DFT (PBEsol) run on lithium tin arsenide LiSnAs in R3̄m, -2% biaxial strain in the (10-10) plane finished: volume per atom = 21 Å³/atom
r²SCAN+rVV10 run on hafnium niobium selenide HfNbSe₄ in C2/m finished: volume per atom = 23 Å³/atom
PET-OMat-S (machine-learned potential) run on chalcopyrite zinc silicon diarsenide in I4̄2d finished: volume per atom = 22 Å³/atom
PET-OMAD-S (machine-learned potential) run on Hf₂Te₃Se₅ in Pm finished: volume per atom = 26 Å³/atom
r²SCAN+rVV10 run on TiCu₂Al₄ intermetallic in R3m finished: volume per atom = 15 Å³/atom
DFT (r2SCAN) run on antifluorite dipotassium hexachlororhenate, -1.5% uniaxial strain along [001] (remark: not the ground state) finished: volume per atom = 26 Å³/atom; vs experiment: unstrained K2ReCl6 (Fm-3m): volume 26.64 Å³/atom (diffraction)
DFT (r2SCAN) run on HfVSn in P4/nmm finished: volume per atom = 19 Å³/atom
DFT (PBEsol) run on TiFe₆Ge₄Si₂ in P6/mmm, -1.5% uniaxial strain along [1-100] (remark: doubtful) finished: volume per atom = 12 Å³/atom
DFT (r2SCAN) run on LiZrIrSn intermetallic in P4/nmm finished: volume per atom = 18 Å³/atom
PET-OMat-S (machine-learned potential) run on Ga2SeS2 in Imm2 finished: volume per atom = 24 Å³/atom
DFT (r2SCAN) run on NaZnGa intermetallic in Imm2 finished: volume per atom = 20 Å³/atom
hybrid DFT (HSE06) run on Ca₄Sn₂Te₇Se in Pm finished: volume per atom = 32 Å³/atom
DFT (PBEsol) run on calcium gallium oxide Ca₂Ga₂O₅ in Ima2, -1.2% uniaxial strain along [010] finished: volume per atom = 12 Å³/atom
r²SCAN+rVV10 run on Pd2Te3 in R-3m finished: volume per atom = 23 Å³/atom
DFT (r2SCAN) run on GeSiO4 in I41md finished: volume per atom = 9 Å³/atom
r²SCAN+D4 run on SrCaNCl in R3̄m finished: volume per atom = 21 Å³/atom